C3H5KN2O5 (Pnnm, No. 58) | hybrid DFT (HSE06) | theoretical band gap: 4.8 eV
wolframite-type ScNbO4 (010) surface, film 11.3 angstroms in thickness | hybrid DFT (HSE06) | theoretical band gap: 5.3 eV; vs measured: bulk ScNbO4 (monoclinic wolframite-type, P2/c): band gap 4.8 eV (powder, UV-vis diffuse reflectance)
CaCd2AsSb (P3m1, No. 156), cell parameters taken from CaMg2AsSb | hybrid DFT (HSE06) | theoretical band gap: 0.5 eV
CdAl4P4Te (R3m, No. 160) | hybrid DFT (HSE06) | theoretical band gap: 0.8 eV
Li3FeV(PO4)2(OH)2 (P1, No. 1) | hybrid DFT (HSE06) | theoretical band gap: 2.2 eV
HfPbO4 (Cmmm, No. 65) | hybrid DFT (HSE06) | theoretical band gap: 2.5 eV
CdO (R3m, No. 160) | v2-sregTM | theoretical band gap: 0.0 eV; vs measured: CdO (Fm-3m): optical gap 2.1 eV (mostly optical values, may exceed electronic gap)
NaScSi (P4/nmm) | hybrid DFT (HSE06) | theoretical band gap: 1.0 eV
Tl4MnPu3O12 (Im-3m) | hybrid DFT (HSE06) | theoretical band gap: 1.6 eV
CdSc4Zr (P4/mmm, No. 123) | SCAN+rVV10 | theoretical band gap: 0.0 eV
rhombohedral AlF3 | mBEEF | theoretical band gap: 9.0 eV; vs measured: band gap 11.0 eV (approximate value)
BiSbSeTe2 (Cm, No. 8) | r2SCAN+D3(BJ) | theoretical band gap: 0.3 eV